Calculated properties

1. BiCoSe (space group P213, cubic), Se-site vacancy, in the growth that favours it most: r2SCAN with HSE06 band edges midgap formation energy 2.28 eV
2. LiCa2Zn2P3 (space group P63/mmc): r²SCAN unsigned quadrupole coupling constant (QCC) of Ca 0.408 MHz, highest nuclear quadrupole resonance frequency of calcium 0.087 MHz, electric field gradient Vzz at Zn 0.74 ×10²¹ V/m², Zn-site field-gradient asymmetry parameter 0.00, unsigned quadrupole coupling constant (QCC) of Zn 2.17 MHz, highest nuclear quadrupole resonance frequency of zinc 0.651 MHz
3. YIrO5 (space group C2/c), (100) surface, ending in O over O and YIrO: r²SCAN direction-averaged surface stress (tensile positive) 0.0 N/m
4. Co2RuIr9 (space group P4/mmm, tetragonal): r2SCAN+SOC local orbital moment on Ru for spin quantisation along the a axis 0.009 μ_B
5. alpha-Al2O3 (space group R-3c, rhombohedral), C substituting for Al adjacent to Mg substituting for Al: HSE06 (remark: C_Al–Mg_Al(-6) can rearrange into a lower defect; C_Al–Mg_Al(-6) has rearranged away from the named sites; the host may rearrange around C_Al–Mg_Al(-6); some electrons of C_Al–Mg_Al(-6) may be the host's own; C_Al–Mg_Al(-6) may not be converged) net spin moment at charge -6 0 μ_B
6. Sc2RuIn2 (space group I4/mmm, tetragonal): r²SCAN Re εr at 633 nm wavelength -9.9, ε2 at 633 nm 33
7. CuAu3Ge (space group P21/m): r²SCAN (ρλ)_max (worst transport axis) 26.6 ×10⁻¹⁶ Ω m²
8. Mg2ZnO3 (space group P-3m1, trigonal), Al substituting for Zn: HSE06 transition level ε(1+/0) measured from the VBM 4.94 eV, donor ionization energy (1+/0) 0.03 eV
9. SrGeN2 (space group P21/c, monoclinic), neutral Ge self-interstitial, 32-atom cell: HSE06 computed largest eigenvalue gap in the neighborhood of the Fermi level 2.816 eV, computed energy gap between occupied and unoccupied states 2.816 eV
10. Ti3Ru4Pt (space group Pmmm, orthorhombic): PBEsol electronic DOS in a window of about ±0.2 eV centered on the Fermi energy 0.628 states/eV per atom
11. silver(110)–monolayer antimonene interface: r2SCAN+rVV10 unrelaxed interfacial cleavage energy 0.913 J m⁻², interfacial separation d_int 2.39 Å, WF of the contact 4.191 eV, VL shift on addition of the two-dimensional layer -0.068 eV
12. Ta3Mn3N (space group I41md, tetragonal): r²SCAN magnetic polarization J 0.32 T, Fermi-level spin polarization 22 %
13. CdSb2 (space group I4122, tetragonal): r2SCAN+rVV10 (remark: without LO-TO splitting) maximum zone-center phonon frequency (no LO-TO splitting) 180 1/cm
14. SrPdP2O7 (space group Imma, orthorhombic): r2SCAN shifted to the HSE06 gap refractive index na at 589 nm 1.74, refractive index along the b axis at 589 nm 1.80, c-axis refractive index at 589 nm 1.84
15. ErCoAg (space group Imma, orthorhombic): PET-OMat-S (machine-learned potential) mean atomic volume 17.9 Å³ per atom
16. Ni2MgSb (space group Fm-3m): LDA mean atomic volume 13.8 Å³ per atom [experiment: volume 13.84 Å³/atom (diffraction)]
17. PdV2O6 (space group C2/c, monoclinic): HSE06+SOC S_undoped(900 K) 324 uV/K
18. rock-salt VO: LAK computed direct gap Eg^dir 2.31 eV
19. SrHg5 (space group C2/m, monoclinic): r²SCAN crystal density 11.43 g/cm³, energy above the convex hull of competing phases -7 meV per atom, cohesion energy 1.02 eV atom⁻¹, density of states at the Fermi level 0.37 per eV per atom
20. Lu2GeO5 (space group C2/c, monoclinic): HSE06 BTE-calculated κ_latt in the direction of easiest heat flow at room temperature (DFT-HSE06) 3.70 W m⁻¹ K⁻¹
21. HgZrI4 (space group C2/c, monoclinic): r2SCAN+rVV10 mercury 5d occupation number per atom 10, barycentre of the filled part of the Hg 5d band referenced to the valence band edge Ev -4.49 eV, zirconium 4d occupation number per atom 2.7, iodine 5p occupation number per atom 5.2, barycentre of the filled part of the I 5p band referenced to the valence band edge Ev -2.22 eV
22. Sc6Ag5Bi (space group Immm): r²SCAN (remark: metallic, and in good metals electrons carry most of the heat) B/G ratio 2.93, P-wave velocity VP 4.22 km/s, transverse sound velocity 2.04 km/s, mean sound velocity vm 2.29 km/s, θD 248 K, lower limit of lattice thermal conductivity 0.61 W m⁻¹ K⁻¹
23. Ba3Bi2TeO9 (space group P-3c1, trigonal): r²SCAN mean atomic volume 16.5 Å³ per atom [experiment: volume 16.41 Å³/atom (diffraction)]
24. bismuth(01-12)–monolayer platinum disulfide interface: r2SCAN+rVV10 with HSE06 band edges (remark: this method failed a lab check: a barrier's change between two contacts, against spectra) n-type Schottky barrier 0.616 eV, p-type Schottky barrier 2.035 eV